Within GGA-PBEsol, LaNi₂Si₂ (space group I4/mmm) is found to have a single-crystal elastic constant C33 of 182.0 GPa, a single-crystal elastic constant C44 of 73.77 GPa, a VRH Poisson's ratio of 0.293, a longitudinal acoustic velocity (polycrystalline average) of 5.760 km/s, a transverse elastic wave velocity in the polycrystal of 3.117 km/s and a Debye temperature from elastic constants of 412.1 K.
Within GGA-PBEsol, ordered Mg₀.₇₅Zn₀.₂₅O (space group P4/mmm) is found to have a single-crystal elastic constant C33 of 284.7 GPa, a single-crystal elastic constant C44 of 125.9 GPa, a VRH Poisson's ratio of 0.229, a longitudinal acoustic velocity (polycrystalline average) of 8.365 km/s, a transverse elastic wave velocity in the polycrystal of 4.959 km/s and a Debye temperature from elastic constants of 773.1 K.
Within GGA-PBEsol, CN₂Nb₂W (space group P6̄m2) is found to have a single-crystal elastic constant C33 of 735.9 GPa, a single-crystal elastic constant C44 of 214.2 GPa, a directionally averaged bare plasma frequency of 2.577 eV, a bare in-plane plasma frequency ωp,ab of 3.057 eV, a Drude plasma energy ħω_p along the c axis of 1.112 eV and a (ρλ)_avg over directions of 24.47 10⁻¹⁶ Ω m².
3R-cuprous aluminate was studied in GGA-PBEsol, where its single-crystal elastic constant C33 equals 581.0 GPa, its single-crystal elastic constant C44 equals 37.94 GPa, its VRH Poisson's ratio equals 0.304, its longitudinal acoustic velocity (polycrystalline average) equals 7.548 km/s, its transverse elastic wave velocity in the polycrystal equals 4.007 km/s and its Debye temperature from elastic constants equals 620.3 K.
Within DFT-LDA, ordered Sn₀.₅Ge₀.₂₅Si₀.₂₅ (space group P4̄m2) is found to have a single-crystal elastic constant C33 of 101.1 GPa, a single-crystal elastic constant C44 of 50.74 GPa, a VRH Poisson's ratio of 0.226, an empirical Vickers hardness estimate of 6.211 GPa, a longitudinal acoustic velocity (polycrystalline average) of 4.684 km/s and a transverse elastic wave velocity in the polycrystal of 2.788 km/s.
Within GGA-PBEsol, N₃NbTaTi (space group I4mm) is found to have a single-crystal elastic constant C33 of 742.5 GPa, a single-crystal elastic constant C44 of 109.9 GPa, a directionally averaged bare plasma frequency of 9.235 eV, a bare in-plane plasma frequency ωp,ab of 9.758 eV, a Drude plasma energy ħω_p along the c axis of 8.087 eV and a (ρλ)_avg over directions of 5.128 10⁻¹⁶ Ω m².
Within GGA-PBEsol, AlN₂Y (space group P3m1) (+3% biaxial strain in the (0001) plane) is found to have a single-crystal elastic constant C33 of 157.6 GPa, a single-crystal elastic constant C44 of 55.34 GPa, an E(ε) − E(0) of 11.58 meV atom⁻¹, a ⟨σ∥⟩ (tension positive) of 4.297 GPa, a VRH Poisson's ratio of 0.346 and a longitudinal acoustic velocity (polycrystalline average) of 6.648 km/s.
ordered Mg₀.₅Cd₀.₅S (space group P3m1) was studied in GGA-PBEsol, where its single-crystal elastic constant C33 equals 86.79 GPa, its single-crystal elastic constant C44 equals 15.83 GPa, its VRH Poisson's ratio equals 0.368, its longitudinal acoustic velocity (polycrystalline average) equals 4.845 km/s, its transverse elastic wave velocity in the polycrystal equals 2.214 km/s and its Debye temperature from elastic constants equals 258.7 K.
Within GGA-PBEsol, matlockite-type BaFI (space group P4/nmm) is found to have a single-crystal elastic constant C33 of 34.93 GPa, a single-crystal elastic constant C44 of 21.39 GPa, a VRH Poisson's ratio of 0.284, a longitudinal acoustic velocity (polycrystalline average) of 3.172 km/s, a transverse elastic wave velocity in the polycrystal of 1.743 km/s and a Debye temperature from elastic constants of 190.5 K. When it is measured, the C33 is 31.9 GPa (sound velocities) and the C44 is 19.2 GPa (sound velocities).
Within GGA-PBEsol, WMoGe2Si2 (space group P4mm) is found to have a single-crystal elastic constant C33 of 445.0 GPa, a single-crystal elastic constant C44 of 182.0 GPa, a directionally averaged bare plasma frequency of 2.512 eV, a bare in-plane plasma frequency ωp,ab of 2.314 eV, a Drude plasma energy ħω_p along the c axis of 2.868 eV and a (ρλ)_avg over directions of 47.97 10⁻¹⁶ Ω m².
Within GGA-PBEsol, wurtzite zinc sulphide (-1% uniaxial strain along [0001]) is found to have a single-crystal elastic constant C33 of 151.9 GPa, a single-crystal elastic constant C44 of 28.38 GPa, an E(ε) − E(0) of 0.970 meV atom⁻¹, an axial stress under uniaxial loading (tensile positive) of -1.260 GPa, a VRH Poisson's ratio of 0.317 and a longitudinal acoustic velocity (polycrystalline average) of 5.443 km/s. Experiment gives unstrained ZnS (P63mc) a C33 of 140.8 GPa, a C44 of 28.6 GPa and a Poisson's ratio of 0.31 (single crystal). Experiment gives unstrained ZnS (sphalerite, F-43m) a longitudinal speed of sound of 5.36 km/s.
BeZnSe2 (space group R3m) (+1% biaxial strain in the (0001) plane) was studied in GGA-PBEsol, where its single-crystal elastic constant C33 equals 139.9 GPa, its single-crystal elastic constant C44 equals 33.77 GPa, its E(ε) − E(0) equals 1.491 meV atom⁻¹, its ⟨σ∥⟩ (tension positive) equals 1.422 GPa, its VRH Poisson's ratio equals 0.269 and its longitudinal acoustic velocity (polycrystalline average) equals 4.891 km/s.